First-principles data

At the r2SCAN meta-GGA level, FrK2CoO2 (I4/mmm) shows a Neel temperature of 2.1 K, a magnetic ordering temperature in the mean-field approximation of 8.6 K and a Weiss temperature θW of -28 K. At the r2SCAN meta-GGA level, ordered Cr₃Ga₀.₅Al₀.₅ (Pm3̄) (remark: The state that began with all its spins parallel has lost its moments, and lies 179 meV per spin above this order in r2SCAN, which is far less than parallel spins do in the model. So its spins don't follow the model, and none of these values can be relied on) shows a Neel temperature of 923 K, a magnetic ordering temperature in the mean-field approximation of 2090 K, a Weiss temperature θW of -3560 K, an energy width of the spin-wave spectrum of 530 meV and a spin-wave velocity along the fastest direction of 130 km s⁻¹. According to r2SCAN+U+rVV10, InVF3 (C2/m) has a Neel temperature of 90 K, a magnetic ordering temperature in the mean-field approximation of 303 K, a Weiss temperature θW of -360 K, an energy width of the spin-wave spectrum of 54 meV and a spin-wave velocity along the fastest direction of 20 km s⁻¹. At the r2SCAN meta-GGA level, SrFe₂O₄ (P2₁/c) shows a Neel temperature of 848 K, a magnetic ordering temperature in the mean-field approximation of 1410 K and a Weiss temperature θW of -1330 K. According to r2SCAN meta-GGA, NiIr (P4/nmm) has a Neel temperature of 406 K, a magnetic ordering temperature in the mean-field approximation of 540 K, a Weiss temperature θW of 469 K, an energy width of the spin-wave spectrum of 481 meV and a spin-wave velocity along the fastest direction of 30 km s⁻¹. At the r2SCAN meta-GGA level, YScTi₂Ge₂ (P4mm) shows a Neel temperature of 233 K, a magnetic ordering temperature in the mean-field approximation of 319 K and an energy width of the spin-wave spectrum of 523 meV. According to r2SCAN meta-GGA, Cu₂O₃ (R3̄c) has a Neel temperature of 410 K, a magnetic ordering temperature in the mean-field approximation of 508 K and a Weiss temperature θW of -269 K. At the r2SCAN meta-GGA level, Mg2FeTaO6 (P21/m) shows a Neel temperature of 164 K, a magnetic ordering temperature in the mean-field approximation of 340 K, a Weiss temperature θW of -328 K, an energy width of the spin-wave spectrum of 38 meV, a spin-wave velocity along the fastest direction of 20 km s⁻¹ and a slowest magnon speed of 8.5 km s⁻¹. At the r2SCAN meta-GGA level, K₆Fe₂O₅ (Cm) shows a Neel temperature of 48 K, a magnetic ordering temperature in the mean-field approximation of 379 K, a Weiss temperature θW of -372 K, an energy width of the spin-wave spectrum of 29 meV, a spin-wave velocity along the fastest direction of 12 km s⁻¹ and a slowest magnon speed of 3.6 km s⁻¹. At the r2SCAN+U+rVV10 level, Mn3In2F8 (C2/m) shows a Neel temperature of 7.2 K, a magnetic ordering temperature in the mean-field approximation of 21 K, a Weiss temperature θW of 14 K, an energy width of the spin-wave spectrum of 3.7 meV and a spin-wave velocity along the fastest direction of 0.27 km s⁻¹. At the r2SCAN+rVV10 level, K₂TcI₂Br₄ (C2/m) shows a Neel temperature of 16 K, a magnetic ordering temperature in the mean-field approximation of 27 K, a Weiss temperature θW of -59 K, an energy width of the spin-wave spectrum of 7.4 meV and a spin-wave velocity along the fastest direction of 6.0 km s⁻¹. According to r2SCAN meta-GGA, AgCrS₂ (R3̄m) has a Neel temperature of 62 K, a magnetic ordering temperature in the mean-field approximation of 122 K, a Weiss temperature θW of 94 K, an energy width of the spin-wave spectrum of 36 meV, a spin-wave velocity along the fastest direction of 2.6 km s⁻¹ and a slowest magnon speed of 0.69 km s⁻¹. Experimentally, AgCrS2 (R3m) has a Néel temperature of 40 K and a Curie-Weiss temperature of -55 K.